crystal	space group	case	theory	remark	result	lab value
AlBN$_{2}$	P-4m2	ε$_{biax}$ = +4.5% in the (001) plane, all other strains zero	GW (G₀W₀@PBE)	-	calculated min. direct gap 4.286 eV	-
hafnium titanium phosphide HfTi$_{4}$P$_{5}$	R-3m	-	DFT-r2SCAN	-	shear modulus μ 91 GPa; Young's modulus E 226 GPa	-
TiPN$_{3}$	Pc	-	DFT-r2SCAN	-	total magnetic moment per atom 0.00 μB per atom	-
scandium gold germanide ScAuGe	P6$_{3}$mc	external pressure of 5 GPa	DFT-PBE	-	mean atomic volume 18.1 A^3/atom	ScAuGe (P63mc) at ambient pressure: volume 18.34 Å³/atom (diffraction)
3R-CaSi2	R-3m	-	r2SCAN+rVV10	-	mean atomic volume 22.2 A^3/atom	CaSi2 (P-3m1): volume 22.25 Å³/atom (diffraction)
potassium palladium telluride K$_{6}$PdTe$_{2}$	P-6	-	PBEsol, harmonic	-	lowest zone-centre optic phonon wavenumber calculated with PBEsol (negative when imaginary) 16 cm^-1; highest Γ-point phonon frequency without LO-TO splitting (PBEsol) 144 cm^-1; lowest phonon frequency at cell-doubling q-points (PBEsol, negative if imaginary) 15 cm^-1; PBEsol minimum phonon frequency ω$_{min}$ (negative if imaginary, otherwise set to 0) 0 cm^-1; maximum lattice vibrational frequency at the PBEsol level 147 cm^-1; centroid of the PBEsol phonon density of states 83 cm^-1	-
intermetallic AuCuSn$_{8}$	C222	+1% [010] uniaxial strain, lateral dimensions fixed	DFT-PBE	doubtful: the k-mesh, or the interpolation on it, may be too coarse	ΔE vs. the undeformed cell 0.547 meV/atom; uniaxial stress σ (positive in tension) 0.730 GPa	-
lithium palladium germanide LiPdGe$_{2}$	Pbam	wavelength: 800, thickness: 10	DFT-r2SCAN	-	minimum ħω_p over polarizations 2.81 eV; ratio of the second-largest to the largest principal plasma energy 0.82; L* value 83; color coordinate a* -1; color coordinate b* 2; C* 2	-
CdO	Fm-3m	+0.75% biaxial strain in the (111) plane	PBE+D3(BJ)	-	lowest ω$_{opt}$(Γ) (< 0 if imaginary) 240.6 cm^-1	-
tantalum tin sulfide TaSnS$_{4}$	P2/m	ultrathin sheet, layer number N = 1	PBE+D3(BJ)	-	energy of cleavage 0.40 J/m2	-
Na3TaTe4	P-43m	-	DFT-PBE	-	crystal density 2.86 g cm⁻³; energy relative to the most stable decomposition products 44 meV/atom; E$_{coh}$ per atom 3.25 eV/atom	-
intermetallic LiHf$_{2}$Mo	Fm-3m	-	DFT-r2SCAN	-	crystal density 10.64 g cm⁻³; energy relative to the most stable decomposition products 143 meV/atom; E$_{coh}$ per atom 4.90 eV/atom; electronic DOS g(E$_{F}$) 0.63 per eV per atom	-
titanium tantalum silicide TiTaSi$_{4}$	Amm2	(010) slab, slab thickness = 3.5 Å	DFT-PBEsol	-	nearest-neighbor distance averaged over all atoms 2.469 Å; extent of the slab's atomic coordinates along the surface normal 3.270 Å; shortest interatomic contact 2.368 Å	-
KCoFeS2	I-4m2	no spin	DFT-r2SCAN	-	mean atomic volume 16.8 A^3/atom	-
potassium barium lanthanum iodide KBaLaI$_{6}$	Fdd2	-	DFT-r2SCAN	-	crystal density 3.62 g cm⁻³; E$_{coh}$ per atom 3.42 eV/atom	-
lithium lanthanum gold oxide LiLaAu$_{4}$O$_{8}$	Pmm2	-	DFT-r2SCAN	-	crystal density 8.64 g cm⁻³; energy relative to the most stable decomposition products 120 meV/atom; E$_{coh}$ per atom 3.99 eV/atom	-
PtS	P42/mmc	-1.5% biaxial strain in the (001) plane	PET-OMat-S (machine-learned potential)	-	mean atomic volume 18.7 A^3/atom	unstrained PtS (P42/mmc): volume 18.36 Å³/atom (diffraction)
actinium gold antimonide Ac$_{3}$Au$_{3}$Sb$_{4}$	I-43d	-	DFT-HSE06	-	calculated band gap E$_{g}$ 0.96 eV	-
HfO2: polar orthorhombic HfO2 with 2 Si and 2 H added, and 2 Hf removed, structure 1960ed	-	-	PBEsol	-	ΔE vs. initial structure -2.23 eV	-
rock salt lead selenide	Fm-3m	uniaxial [001] strain of -2%	GFN1-xTB (tight binding)	-	ΔE vs. the undeformed cell 9.919 meV/atom; uniaxial stress σ (positive in tension) -6.349 GPa	-
Rb$_{3}$(NO$_{2}$)Br$_{2}$	P1	gap: HSE06, wavelength: 589, thickness: 500	r2SCAN+rVV10	-	calculated Kane energy E$_{P}$ of the lowest direct interband transition 0.02 eV	-
Y$_{2}$AsS	R-3m	-	DFT-PBEsol	-	maximum-to-minimum directional resistivity ratio 1.17; smallest principal value of the phonon-limited resistivity tensor at 300 K 15.73 uOhm cm; ρ(300 K) for 8 nm × 8 nm wire 37.6 uOhm cm	-
Si$_{3}$C$_{2}$Ge	I-4m2	-	DFT-PBE	-	DOS within ~0.4 eV of E$_{F}$ 0.204 states/eV per atom	-
Zn2SeS	P3m1	2 + 2 superlattice	DFT-PBE	-	electron effective mass 0.13 m_0	-